Calculated properties

WCdCa$_5$O$_6$F$_6$ (P1) was studied in r2SCAN, where its shear modulus equals 47 GPa and its E equals 123 GPa.
Within r2SCAN, LiAg4F5 (I4) is found to have a shear modulus of 16 GPa and an E of 43 GPa.
LaY2SnC (P4/mmm) was studied in r2SCAN, where its shear modulus equals 55.8 GPa, its E equals 135 GPa, its Poisson's ratio equals 0.21, its density equals 5.89 g cm⁻³, its modulus of hydrostatic compression equals 77.5 GPa and its universal elastic anisotropy index equals 0.25.
α-PtNa$_2$O$_3$ (C2/c) was studied in r2SCAN, where its shear modulus equals 61 GPa and its E equals 154 GPa.
Within r2SCAN, the Mn-Fe-Ir compound Mn$_6$FeIr (P4/mmm) is found to have a shear modulus of 84.1 GPa, an E of 206 GPa, a Poisson's ratio of 0.22, a density of 8.79 g cm⁻³, a modulus of hydrostatic compression of 124 GPa and a universal elastic anisotropy index of 1.0.
Within r2SCAN, the Sc-Ru-Cu-Zn compound Sc$_4$Ru$_2$CuZn (R-3m) is found to have a shear modulus of 43.9 GPa, an E of 117 GPa, a Poisson's ratio of 0.34, a density of 6.29 g cm⁻³, a modulus of hydrostatic compression of 121 GPa and a universal elastic anisotropy index of 0.12.
Within r2SCAN, RbLiO (rubidium lithium oxide) (Pnma) is found to have a shear modulus of 13 GPa and an E of 35 GPa.
the Rh-Pd-Pt compound Rh$_2$Pd$_2$Pt (Cmcm) was studied in r2SCAN, where its shear modulus equals 89.6 GPa, its E equals 238 GPa, its Poisson's ratio equals 0.33, its density equals 14 g cm⁻³, its modulus of hydrostatic compression equals 233 GPa and its universal elastic anisotropy index equals 0.27.
ordered MnAs$_{0.5}$P$_{0.5}$ (P-6m2) was studied in r2SCAN, where its shear modulus equals 54.2 GPa, its E equals 131 GPa, its Poisson's ratio equals 0.21, its density equals 5.74 g cm⁻³, its modulus of hydrostatic compression equals 73.5 GPa and its universal elastic anisotropy index equals 0.31.
NbMo$_3$N (niobium molybdenum nitride) (P4/nmm) was studied in r2SCAN, where its shear modulus equals 154 GPa and its E equals 393 GPa.
Within r2SCAN, trinickel boride (Ni$_3$B) (Pnma) is found to have a shear modulus of 90 GPa and an E of 241 GPa.
Within r2SCAN, the Ti-Co-Al compound Ti$_{12}$Co$_{14}$Al$_{33}$ (P4/mmm) is found to have a shear modulus of 110 GPa and an E of 264 GPa.
Within r2SCAN+rVV10, ordered Hg$_{0.75}$Zn$_{0.25}$Te (I-42m) is found to have a shear modulus of 16 GPa and an E of 42 GPa.
SrMg$_2$Ga$_2$N$_4$ (strontium magnesium gallium nitride) (P4/m) was studied in r2SCAN, where its shear modulus equals 70 GPa and its E equals 179 GPa.
Within r2SCAN, Li$_2$Sc$_2$Zr$_5$N$_8$ (lithium scandium zirconium nitride) (P3m1) is found to have a shear modulus of 145 GPa and an E of 351 GPa.
the Y-Pt compound YPt$_5$ (P6/mmm) was studied in r2SCAN, where its shear modulus equals 80.9 GPa, its E equals 215 GPa, its Poisson's ratio equals 0.33, its density equals 16.3 g cm⁻³, its modulus of hydrostatic compression equals 206 GPa and its universal elastic anisotropy index equals 0.17.
Within r2SCAN, the Mn-Fe compound MnFe$_8$ (R-3) is found to have a shear modulus of 58 GPa and an E of 154 GPa.
Within r2SCAN+rVV10, Zr3Ni3Sb4 (I-43d) is found to have a shear modulus of 72 GPa and an E of 184 GPa.
Ba$_6$BiSe$_4$ (barium bismuth selenide) (Cmcm) was studied in r2SCAN+rVV10, where its shear modulus equals 17.8 GPa, its E equals 45.1 GPa, its Poisson's ratio equals 0.27, its density equals 5.17 g cm⁻³, its modulus of hydrostatic compression equals 32.4 GPa and its universal elastic anisotropy index equals 0.44.
Within r2SCAN+rVV10, PtGaSn (F-43m) is found to have a shear modulus of 28 GPa and an E of 79 GPa.
Within r2SCAN+rVV10, CuV$_2$F$_{12}$ (copper vanadium fluoride) (P-1) is found to have a shear modulus of 16.4 GPa, an E of 40.6 GPa, a Poisson's ratio of 0.24, a density of 3.64 g cm⁻³, a modulus of hydrostatic compression of 24.4 GPa and a universal elastic anisotropy index of 0.92.
As measured, NbO2 (I41/a) has a density of 5.9 g/cm³ (X-ray) and a bulk modulus of 235 GPa. As measured, NbO2 (tetragonal, I41/a) has a shear modulus of 97.7 GPa (298 K, Hill average from single-crystal constants, ultrasonic pulse) and a Poisson's ratio of 0.319 (296 K, Hill average from single-crystal constants, ultrasonic pulse). niobium dioxide (NbO$_2$) (C2/m) was studied in r2SCAN, where its shear modulus equals 59.5 GPa, its E equals 161 GPa, its Poisson's ratio equals 0.35, its density equals 5.11 g cm⁻³, its modulus of hydrostatic compression equals 179 GPa and its universal elastic anisotropy index equals 0.71.
In the lab, ZnFe2O4 (Fd-3m) shows a shear modulus of 62.5 GPa (single crystal, Hill average of ultrasonic elastic constants of Watanabe et al.). Within r2SCAN+U, zinc ferrite (ZnFe$_2$O$_4$) (Imma) is found to have a shear modulus of 71 GPa and an E of 189 GPa.
Within r2SCAN, La2CoAg (P21/m) is found to have a shear modulus of 15.8 GPa, an E of 42.4 GPa, a Poisson's ratio of 0.34, a density of 7.13 g cm⁻³, a modulus of hydrostatic compression of 43.4 GPa and a universal elastic anisotropy index of 0.65.
When AlPO4 (α-quartz type, P3121) is measured, the shear modulus is 33.02 GPa (298 K, Hill average from single-crystal constants, ultrasonic pulse). Within r2SCAN, CrVO4-type aluminum phosphate is found to have a shear modulus of 81 GPa and an E of 186 GPa.
ordered InSb$_{0.5}$As$_{0.5}$ (P-4m2) was studied in r2SCAN+rVV10, where its shear modulus equals 25 GPa and its E equals 64 GPa.
ZrIrCu (Cmcm) was studied in r2SCAN, where its shear modulus equals 64.4 GPa, its E equals 173 GPa, its Poisson's ratio equals 0.35, its density equals 11.7 g cm⁻³, its modulus of hydrostatic compression equals 186 GPa and its universal elastic anisotropy index equals 0.21.
When MgB3O3(OH)5·5H2O (P-1) is measured, the density is 1.855 g/cm³ (kurnakovite, calculated from X-ray cell). kurnakovite (MgB$_3$O$_3$(OH)$_5$·5H$_2$O) was studied in r2SCAN+rVV10, where its shear modulus equals 20.7 GPa, its E equals 53.7 GPa, its Poisson's ratio equals 0.30, its density equals 1.94 g cm⁻³, its modulus of hydrostatic compression equals 43.3 GPa and its universal elastic anisotropy index equals 1.2.
V$_{12}$Rh$_3$Si (vanadium rhodium silicide) (Pmmm) was studied in r2SCAN, where its shear modulus equals 113 GPa, its E equals 290 GPa, its Poisson's ratio equals 0.29, its density equals 7.44 g cm⁻³, its modulus of hydrostatic compression equals 227 GPa and its universal elastic anisotropy index equals 0.19.
Y$_2$Rh$_5$ZnGe$_2$ (yttrium rhodium zinc germanide) (P4/mbm) was studied in r2SCAN, where its shear modulus equals 54.2 GPa, its E equals 146 GPa, its Poisson's ratio equals 0.34, its density equals 9.09 g cm⁻³, its modulus of hydrostatic compression equals 154 GPa and its universal elastic anisotropy index equals 0.94.
Within r2SCAN, GaRh$_3$O$_6$ (gallium rhodium oxide) (Pc) is found to have a shear modulus of 106 GPa and an E of 278 GPa.
Within r2SCAN+rVV10, BiCsP$_2$S$_6$ (P2$_1$) is found to have a shear modulus of 7.6 GPa, an E of 20.2 GPa, a Poisson's ratio of 0.32, a density of 3.76 g cm⁻³, a modulus of hydrostatic compression of 18.5 GPa and a universal elastic anisotropy index of 2.1.